Calculated properties

1. w-boron nitride (P6<sub>3</sub>mc): revPBE+D3(BJ) lowest zone-center optical phonon frequency (negative if imaginary) 479.9 1/cm
2. high-pressure clinoenstatite (magnesium metasilicate) (C2/c): HSE calculated bandgap 6.66 eV [experiment: MgSiO3 (enstatite, Pbca): band gap = 8.8 eV (300 K, normal-incidence specular reflectance)]
3. rock-salt strontium sulphide: PBE+D3(BJ) calculated bandgap 2.48 eV [experiment: band gap = 4.3 eV (rock salt, indirect)]
4. cubic NaPb<sub>2</sub>IO<sub>6</sub> (Fm-3m): HSE formation energy -0.85 eV per atom
5. orthorhombic NiSi<sub>2</sub>P<sub>3</sub> (Imm2): a learned potential, quasi-harmonic to first order, on a structure that the potential relaxed and DFT didn't thermal expansion coefficient along the c axis at 300 K from a machine-learned potential 4.5 ppm/K
6. hexagonal RbZn<sub>4</sub>As<sub>3</sub> (P-6m2): r2SCAN+rVV10 calculated bandgap 0.00 eV [experiment: RbZn4As3 (P4/mmm): band gap = 0.58 eV (polycrystal, Arrhenius fit of intrinsic resistivity above 595 K)]
7. trigonal Mo<sub>2</sub>Se<sub>3</sub>S (P3m1): HSE calculated minimum direct band gap 1.50 eV
8. K2NiF4-type Rb<sub>2</sub>MgF<sub>4</sub>: r²SCAN centre of gravity of the occupied Rb p-orbital PDOS -6.91 eV
9. tetragonal Ga<sub>2</sub>SbP (P-4m2): GGA-PBE cell volume per atom 25.4 A^3/atom
10. LiSc2NiC4 (Immm): r²SCAN highest Γ-point phonon frequency without LO–TO splitting 1370 1/cm, minimum optical vibrational frequency 207 1/cm, root-mean-square vibrational frequency 524 1/cm
11. orthorhombic CsRbTe (Pnma): HSE calculated bandgap 2.80 eV
12. orthorhombic PaPtGe (Pnma): r²SCAN maximum on-site magnetic moment 0.78 Bohr magnetons, μ_0M_s 0.00 T, energy of the lowest non-ferromagnetic order relative to the ferromagnetic state -7 meV per magnetic atom
13. tetragonal CoPd<sub>2</sub>Ni<sub>2</sub>(110) surface (I4mm), 7.4 Å thin film: EAM (force field) surface energy γ 1.71 J m-2
14. rock-salt strontium selenide, (001) in-plane biaxial strain of -2.4%: optB88-vdW strain energy 14.36 meV per atom, mean in-plane stress σ<sub>∥</sub> (positive = tensile) -3.273 GPa
15. RuIrGeTi (P4mm): MACE-MPA-0 (machine-learned potential) (remark: without LO-TO splitting) ω<sub>max</sub>(Γ) 260 1/cm
16. half-Heusler TaFeSb (F-43m): GGA-PBEsol lowest zone-center optical phonon frequency (negative if imaginary) 184.1 1/cm, direction-averaged optical dielectric constant 20.99, average κ<sub>L</sub> at 300 K 28.92 W/(m K), isotopically pure lattice thermal conductivity κ<sub>pure</sub> at 300 K, averaged over x, y and z 29.14 W/(m K), direction-averaged n(0) 4.582, signed birefringence (n<sub>ε</sub> − n<sub>ω</sub>) 0.000 [experiment: thermal conductivity = 8.8 W/(m K) (polycrystal, 295 K, laser flash)]
17. Li2HgBr2 (I4/mmm): r2SCAN+rVV10 volumetric mass density 5.20 g cm⁻³, cohesive energy per atom 2.69 eV per atom
18. hexagonal TaNbCo<sub>6</sub> (P-6m2): GGA-PBE formation energy -0.20 eV per atom
19. hexagonal LiZrSb (P6<sub>3</sub>/mmc): r²SCAN cell volume per atom 19.6 A^3/atom
20. rhombohedral LiMnNb<sub>2</sub>O<sub>6</sub> (R3): r²SCAN formation energy -2.59 eV per atom
21. NaBa4B3N6 (Im-3m): an estimate of the light of Eu²⁺ (r2SCAN+U ΔSCF and a learned potential's force constants for a structure that it relaxed and DFT didn't) estimated Stokes shift of divalent europium luminescence 0.42 eV, estimated FWHM of the Eu²⁺ emission band at 300 K 267 meV
22. Rb3Au3Sb2 (R-3m): HSE calculated bandgap 1.54 eV
23. monoclinic Na<sub>3</sub>Mn<sub>2</sub>SbO<sub>6</sub> (C2/m): r²SCAN volumetric mass density 4.70 g cm⁻³, energy relative to competing phases 46 meV per atom, cohesive energy per atom 4.32 eV per atom
24. rhombohedral BaZnInP<sub>2</sub> (R-3m): r²SCAN formation energy -0.78 eV per atom